rhombohedral LaAlO3 (R-3c), +3.6% shear strain between [1-100] and [11-20]
functional: PBEsol+D3(BJ)
calculated minimum direct energy gap: 3.623 eV
experiment: unstrained LaAlO3 (R-3c): band gap = 5.6 eV (single crystal, optical measurement)